According to revPBE+D3, defect chalcopyrite CdIn2Te4 [No. 82] has a volume of 34.0 Å³/atom. Measurements on it find a volume of 34.10 Å³/atom (diffraction).
At the r2SCAN+rVV10 level, a random alloy of Cd0.375Mg0.625GeAs2 [I-42d] shows a mixing energy of -0.3 meV/atom, an interaction parameter of -0.005 eV per shared site, a density of 4.72 g/cm³ and a volume above Vegard's law of 0.0 %.
According to r2SCAN-L, F6 Ni1 Sn1 [No. 148] has a net moment of 0.25 μB/atom.
According to r2SCAN meta-GGA, Cs2 F6 Lu1 Tl1 [No. 225] has an electron density of states mass of 2.8 m_e, an effective density of conduction states at 300 K of 1.2e+20 per cm³, a distance to the next conduction band of 0.48 eV, a hole mass of 1.1 m_e, a hole density of states mass of 2.7 m_e and an effective density of valence states at 300 K of 1.1e+20 per cm³.
At the r2SCAN+rVV10 level, C12H30I4N2 [No. 12] shows an energy of formation of -0.19 eV/atom.
At the DSH level, coesite (SiO2) (under biaxial strain of -0.8% in the (010) plane) shows a calculated band gap of 10.20 eV. Measurements on unstrained SiO2 (phase not stated) find a band gap of 9.0 eV (300 K).
According to r2SCAN meta-GGA, Cm3AsS5Cl2 [No. 9] has a volume of 23.4 Å³/atom.
At the r2SCAN meta-GGA level, Cs2SeF2BrCl3 [Fmm2] shows an energy of formation of -1.66 eV/atom.
According to r2SCAN+rVV10 with HSE06 band edges, a tantalum diantimonide (20-1) (C2/m) contact to lead chlorofluoride (001) (P4/nmm) (remark: this method failed a lab check: a barrier's change between two metals on one substrate) has an electron barrier of 1.02 eV and a hole barrier of 3.27 eV.
According to r2SCAN meta-GGA, Cd3 Hg1 S6 Zn2 [No. 156] has a volume of 23.5 Å³/atom.
According to HSE06 hybrid DFT, ordered CdSe0.25Te0.75 [No. 65] (remark: without LO-TO splitting) has a top optical phonon of 128 cm-1.
At the r2SCAN meta-GGA level, Ag1 S3 Sr1 Y1 [No. 11] shows an elastic constant (C44) of 27.7 GPa, an elastic constant (C55) of 26.3 GPa, an elastic constant (C66) of 38.8 GPa, an elastic constant (C15) of -6.7 GPa, an elastic constant (C25) of 2.6 GPa and an elastic constant (C35) of 0.9 GPa.
According to SevenNet-l3i5 (machine-learned potential), Al2 As1 Ga1 In2 N4 [No. 44] has a bulk modulus of 113 GPa.
According to r2SCAN meta-GGA, a (10-13)-oriented surface of B6 Cr1 Ta2 [No. 191] has a work function of 4.58 eV.
According to r2SCAN meta-GGA, C1 Ir1 La1 [No. 131] has a field gradient Vzz (La) of -7.58 ×10²¹ V/m², a field gradient's asymmetry (La) of 0.00, a quadrupole coupling size (La) of 37.8 MHz, a highest NQR line (La) of 8.09 MHz, a field gradient Vzz (C) of -4.46 ×10²¹ V/m² and a field gradient's asymmetry (C) of 0.01.
According to DFT (PBEsol), TlCuSe2 [I-42d] has an energy of formation of -0.20 eV/atom. Experimentally, TlCuSe2 (I-42d) has a formation enthalpy of -97.2 kJ/mol (298 K, EMF).
At the r2SCAN meta-GGA level, Tl2PdCl3Br [Amm2] (-1.6% uniaxial strain along [001]) shows a longest distance from Cl to its first shell of neighbours of 2.332 Å and a mean transverse strain of 0.492 %.
According to HSE06 hybrid DFT, Cr1 Dy1 O6 Te1 [No. 163] has an electronic permittivity of 3.81, a refractive index of 1.95, a birefringence of 0.152, a reflectance below the gap of 0.104 and an electronic polarisability of 12.7 Å³ per formula unit.
According to r2SCAN meta-GGA, Ga3 Ir2 Li3 [No. 160] has a reflectance (450 nm) of 54 %, a reflectance (550 nm) of 58 %, a reflectance (633 nm) of 65 % and a reflectance (650 nm) of 67 %.
According to r2SCAN meta-GGA, a neutral Ag-on-Zn antisite defect in Ag1 Pd9 Zn2 [No. 123] (48-site supercell) has a density of states within about 0.4 eV of the Fermi level of 0.822 states/eV per atom.
According to HSE06 hybrid DFT, As2 Cs1 Mg4 Sb1 [No. 123] has a calculated least direct gap of 1.53 eV, a calculated band gap with spin-orbit coupling of 1.43 eV and a calculated least direct gap with spin-orbit coupling of 1.43 eV.
At the r2SCAN meta-GGA level, the 119Sn Mössbauer resonance in Pd1 Pt14 Sn1 [No. 38] shows an isomer shift against CaSnO3 or SnO2 (Sn) of 1.24 mm/s, a quadrupole splitting (Sn) of -0.03 mm/s, a field gradient Vzz (Sn) of 0.33 ×10²¹ V/m² and a field gradient's asymmetry (Sn) of 0.12.
According to r2SCAN+rVV10, Y5Te3 [P63/mcm] has a plasma frequency of 2.80 eV, a rms Fermi velocity of 4.11 ×10⁵ m/s, a resistivity times mean free path of 27.8 ×10⁻¹⁶ Ω m², a lowest plasma frequency of 2.25 eV, a highest plasma frequency of 3.67 eV and a resistivity times mean free path along best axis of 17.4 ×10⁻¹⁶ Ω m².
According to HSE06 hybrid DFT, W on Hf's site next to interstitial O in monoclinic HfO2 [P21/c] (remark: the host may rearrange around W_Hf–O_i(-3); the host may rearrange around W_Hf–O_i(-4)) has a transition level above valence band (-3/-4) of 5.64 eV.